DFT results

Rb3K2TlF6 (C2/m) was studied in r²SCAN, where its formation energy from the elements equals -2.71 eV per atom.

Within r²SCAN+U, orthorhombic HoFeO3 (at 300 K) is found to have a 50% thermal conductivity accumulation frequency of 59 cm-1 and a 90% thermal conductivity accumulation frequency of 241 cm-1.

A neutral Ga vacancy defect in RuCoGa2 (Fm-3m) (32-atom cell, from the pure elements) was studied in SevenNet-0 (machine-learned potential), where its defect formation energy equals 2.42 eV.

Se4O9 (R-3) (-3% biaxial strain in the (0001) plane) was studied in DFT-LDA, where its computed band gap Eg equals 1.67 eV.

A 2D sheet of SnPt2O6 (C2/m) (2 layers) was studied in HSE06+D3, where its energy of cleavage equals 0.40 J m-2.

Within r²SCAN, Eu4Sb2O (I4/mmm) is found to have an elongation of the Wulff shape of 1, an equilibrium crystal shape (ECS) flatness of 1.46, a percentage area of the main crystallographic form in the equilibrium habit of 36 %, a Wulff-averaged surface energy of 0.64 J m-2, a nanoparticle formation energy (size 5 nm) of -1.661 eV per atom and an equilibrium morphology sphericity of 0.90.

Within GGA-PBEsol, Ca2CuO2Br (R-3m) is found to have a volume per atom of 18.7 Å³/atom.

Rb3PbCr2Br9 (Cm) was studied in r²SCAN+U+rVV10 shifted to the HSE06 gap, where its index of refraction at 589 nm for light polarized 28° from the c-axis equals 2.26, its index of refraction at 28° to the a-axis for a wavelength of 589 nm equals 2.49 and its b-axis refractive index at 589 nm equals 2.55.

BaCaZnBi2 (Cmc2_1) was studied in r²SCAN (remark: without LO-TO splitting), where its highest optical phonon frequency at Γ equals 214 cm-1.

Within r²SCAN+rVV10, Ag2PbNpCl8 (P-1) is found to have a spontaneous magnetization of 0.11 T.

Within r²SCAN, SrCa(CO3)2 (Pmc2_1) (at 300 K) is found to have a wavenumber below which modes carry 50% of the heat in a polycrystal with 100 nm grains of 67 cm-1 and a wavenumber below which modes carry 90% of the heat in a polycrystal with 100 nm grains of 223 cm-1.

CoInSn2 (P2_1/m) was studied in r²SCAN (remark: the magnetic order is undecided), where its total magnetic moment per atom equals 0.23 μB/atom.

Within r²SCAN, Ti2ZnN (Cmcm) is found to have a lowest principal value of ρe-ph at 300 K from r2SCAN with any correction for spin-orbit interaction of 38.25 μΩ-cm.

Hf on Nd's site in Nd3S2Br5 (Pnma) was studied in the study of a defect in HSE06 (with r²SCAN+rVV10's lattice and size correction) (remark: 4f levels left out), where its donor ionisation energy EC − ED calculated with HSE06 equals 0.82 eV, its HSE06 defect acceptor level above the VBM equals 3.68 eV and its ionisation energy of the defect's deepest level with respect to the nearer band edge (HSE06) equals 0.82 eV.

Within mBEEF, InGa3BAs5 (R3m) (at 4 GPa) is found to have a volume per atom of 21.0 Å³/atom.

Within r²SCAN+U, Cs2NaPuF6 (Fm-3m) is found to have a Vzz(Cs) of 0.199 ×10²¹ V/m², a Cs quadrupolar asymmetry parameter ηQ of 0.00, a Cs quadrupolar coupling magnitude of 0.016 MHz, a highest Cs NQR frequency of 0.004 MHz, a Vzz(Na) of -0.113 ×10²¹ V/m² and a Na quadrupolar asymmetry parameter ηQ of 0.00.

Cu(111)/Mg4Ta2O9(0001) was studied in r²SCAN+rVV10, where its shortest nearest-neighbour distance across the interface equals 2.49 angstrom and its interfacial dipole equals 1.37 eV.

Within r²SCAN, Nb5Te4 (I4/m) is found to have a Nb 4d orbital occupancy per atom of 4.5, a normalized first moment of the occupied Nb 4d projected density of states about EF of -2.60 eV, a Te 5s orbital occupancy per atom of 1.6, a normalized first moment of the occupied Te 5s projected density of states about EF of -12.82 eV, a Te 5p orbital occupancy per atom of 4.1 and a normalized first moment of the occupied Te 5p projected density of states about EF of -4.68 eV.

Within r²SCAN, TmRhAl (Pnma) is found to have an imaginary part of the interband dielectric function at 3 eV of 15 and an imaginary part of the interband dielectric function at 5 eV of 6.7.

Ni2Ir2Pt (C2/m) was studied in r²SCAN, where its formation energy from the elements equals 0.01 eV per atom.

Within GGA-PBEsol, NaYS2 (I4_1/amd) (remark: without LO-TO splitting) is found to have a highest optical phonon frequency at Γ of 258 cm-1. When NaYS2 (R-3m) is measured, the highest zone-centre phonon is 279 cm⁻¹ (powder, Raman).

Within HSE, the Ag3CuAl2(110) surface (P4mm) (8.6 Å film) is found to have a density of states within about 0.2 eV of the Fermi energy of 0.256 states/eV per atom.

Within r²SCAN, Y6In3O2 (I4/mmm) (+1.6% biaxial strain in the (001) plane) is found to have a length of lattice vector a of 4.762 angstrom, a c-axis length of 24.32 angstrom, a density ρ of 5.481 g/cm³, an average nearest-neighbour interatomic distance of 2.578 angstrom, a d_min(In–first shell) of 3.140 angstrom and a longest center-to-vertex distance in the In coordination polyhedron of 3.819 angstrom.

Within r²SCAN, CoGaAl (Cmmm) is found to have a largest local moment of 0.51 Bohr magnetons, a spontaneous magnetization of 0.00 T, an unsigned degree of spin polarisation at EF of 0.00 % and a FM stabilisation energy against the most favourable competing order of -6 meV per magnetic atom.